Bi6SeO12 in R-3 | HSE06 | calculated band gap: 3.0 eV
CaYMo2O6 in Pm | r²SCAN+U | highest spin moment in any atom-centred sphere: 1.65 μB
CdGa2SnAs4 in I-42m | r²SCAN+rVV10 | formation energy per atom: -0.3 eV/atom
Kr in Fm-3m | HSE06+D3 | mean atomic volume: 55 Å3/atom
C14H26Cu2N4O10 in P-1 | r²SCAN+rVV10 | compression modulus: 23 GPa
Ag5OF5 in C2/m | r²SCAN | principal component of the electric field gradient at the oxygen site: -8.23 ×10²¹ V/m² | O quadrupolar asymmetry parameter η_Q: 0.20 | size of the O NMR quadrupolar coupling C_Q: 5.09 MHz | highest zero-field quadrupole resonance frequency of the O nuclei: 1.52 MHz
ζ′-Au5Sn | PBEsol + SOC | critical temperature T_c (Coulomb pseudopotential μ* = 0.10): 0.66 K | critical temperature T_c (Coulomb pseudopotential μ* = 0.16): 0.17 K
Ba8Ag2Ga in Cm | r²SCAN | avg. Bader charge (Ba): 0.69 e | avg. Bader charge (Ag): -1.73 e | avg. Bader charge (Ga): -2.09 e
BiSbO4 in P2_1/c | r²SCAN | hole mass 5° off [101]: 0.74 m_e | hole effective mass along b: 0.94 m_e | hole mass 3° off [10−1]: 5.8 m_e
SrUN2 in R-3m | r²SCAN | electronic density of states N(E_F) with SO coupling: 0.61 per eV per atom
Y5Sn3–Si (111) interface | r²SCAN | interfacial energy γ: 0.23 J/m²
ZrRh3 in Pm-3m, constrained to the TiRh3 lattice | HSE06 | DOS within ~0.2 eV of E_F: 0.520 states/eV per atom | average Fermi velocity: 6.635 10⁵ m/s
scheelite-type BaMoO4 | r²SCAN shifted to the HSE06 gap | n(0): 1.94 | electronic dielectric constant: 3.76 | optical constant n at 589 nm: 1.98 | optical birefringence (λ → ∞): 0.030 | birefringence value (Δn) at λ = 589 nm: 0.032 | Abbe number (ν_d): 33
SnF2 in P-3m1 | r²SCAN+rVV10 | IE (monolayer): 5.31 eV | E_vac − E_CBM (monolayer): 1.36 eV | overall nucleus-to-nucleus thickness of the 2D sheet: 5.28 Å | layer strain upon isolation from the bulk: -4.7 % | bulk interlayer spacing: 4.45 Å | minimum interatomic separation between neighbouring layers: 2.91 Å
ZnS in P3m1, at 300 K | r²SCAN | κ_ph: 26 W/(m K) | monoisotopic lattice thermal conductivity: 29 W/(m K) | lattice thermal conductivity κ_L for 100 nm grains: 8.9 W/(m K) | lattice thermal diffusivity α_L: 14 mm²/s | volumetric heat capacity at constant volume: 1.91 MJ/(m³ K) | heat-capacity-weighted anharmonic linewidth-to-frequency ratio in percent: 1.8 [expt.: ZnS (zincblende, F-43m): thermal conductivity 26.4 W/(m K) (273 K, natural mineral)]
InAs | r²SCAN+rVV10, harmonic | softest optical mode frequency at the Γ point (r2SCAN, negative for an unstable mode): 213 cm-1 | frequency of the top phonon branch at Γ at the r2SCAN level, ignoring LO-TO splitting: 213 cm-1 | lowest cell-doubling phonon frequency (r2SCAN, negative if imaginary): 42 cm-1 | wavenumber of the largest imaginary mode at the r²SCAN level (written as negative, 0 if absent): 0 cm-1 | upper limit of the r2SCAN phonon spectrum: 229 cm-1 | avg. phonon freq. (DFT, r2SCAN): 147 cm-1 [expt.: highest zone-centre phonon 217 cm⁻¹ (at room temperature, by Raman scattering)]
(10-11)-oriented Ca3TaO6 surface in R-3, terminated by O over Ca, O and Ta | r²SCAN | WF: 5.4 eV
SiO2 in I-42d, O 1s XPS peak, reference: IrO2, in space group 136 | r²SCAN | electron binding energy with the valence band edge E_v taken as zero: 529.53 eV | ΔBE: -0.47 eV | initial-state shift: -4.06 eV | final-state screening contribution to the chemical shift: 3.59 eV
AgCuHgSiSe4 in I-4, Bi on the Hg site, on 1 of 4 sublattice sites | LDA (remark: doubtful) | total spin moment per cell: 0.364 μB | largest local spin magnetic moment μ_spin: 0.240 μB
reidite (ZrSiO4) in I41/a, +1.6% biaxial strain in the (001) plane | HSE06+BSE | lowest direct exciton binding energy: 0.792 eV | optical gap (lowest bright exciton): 5.158 eV | refractive index at 589 nm including excitonic effects: 2.126 [expt.: unstrained ZrSiO4 (zircon): refractive index 1.923 (at 589 nm, 293 K, birefringent crystal)]
CuNbO3 in C2/m | r²SCAN | lowest zone-center optical phonon frequency (negative if imaginary): 37.65 cm-1
amorphous Y2O3/ZrO2-doped HfO2 (8.1 mol% Y2O3 and 7.6 mol% ZrO2) | r²SCAN+rVV10 (remark: a learned potential made the glass) | κ_min (Cahill-Pohl, 300 K): 0.89 W/(m K) | Cahill-Pohl lower limit to the thermal conductivity at high T: 0.98 W/(m K) | longitudinal sound velocity: 4.74 km/s | transverse sound velocity: 2.47 km/s
C6H4F4Br2N2 in P-1, on the lattice of C6H4F4I2N2 | HSE06+BSE | lowest direct exciton binding energy: 3.347 eV | optical gap (lowest bright exciton): 3.759 eV
Mn2O3 in C2/c | r²SCAN+U | ρ_calc: 5.09 g/cm3 [expt.: Mn2O3 (phase not stated): density 4.89 g/cm³ (298 K)]
La2Y3ScTe6 in C2/m | r²SCAN+rVV10 | modulus of rigidity (G): 25.2 GPa | Young's modulus of elasticity: 67.0 GPa | Poisson's ratio (μ): 0.33 | ρ_calc: 6.27 g/cm3 | inverse volume compressibility: 65.4 GPa | universal anisotropy index A^U: 5.8
Ba5Pt2Sn in I4/mcm | r²SCAN | volume magnetization μ_0M: 0.010 T | P(E_F): -7 %
Ti2FeIr in P4/mmm | r²SCAN | compression modulus: 186 GPa
HfZr3S3Se5 in Cm, +3% shear strain between [010] and [100] | HSE06+D3 | mean nearest-neighbor separation: 2.596 Å | minimum first-shell coordination distance d_min of S: 2.536 Å | longest S–X distance (X = first-shell neighbor): 2.571 Å
Mg3ZnTe4 in P-43m | r²SCAN+rVV10 | mean Bader atomic volume of magnesium: 7.6 Å³ | mean Bader atomic volume of zinc: 17.2 Å³ | mean Bader atomic volume of tellurium: 54.1 Å³
K3In2RhO6 in C2/m | r²SCAN shifted to the HSE06 gap | direct absorption onset at α = 1 μm⁻¹: 3.77 eV | calculated absorption onset relative to the band gap: 0.44 eV | direct absorption onset at α = 10 μm⁻¹: 5.38 eV | optical absorption coefficient for vertical transitions at a wavelength of 589 nm: 0.00 per μm | ideal solar cell efficiency η (thickness L = 0.5 μm, direct absorption): 0.4 %
La3Ga5ZrO14 in P321 | r²SCAN (remark: signs depend on the cell's orientation) | d11: -2.4 pC/N | d14: 3.2 pC/N
Ba5P3H in P6_3/mcm | r²SCAN+rVV10 shifted to the HSE06 gap | calculated absorption onset relative to the band gap: 0.24 eV | direct absorption onset at α = 10 μm⁻¹: 2.07 eV | optical absorption coefficient for vertical transitions at a wavelength of 589 nm: 10 per μm | ideal solar cell efficiency η (thickness L = 0.5 μm, direct absorption): 27.5 %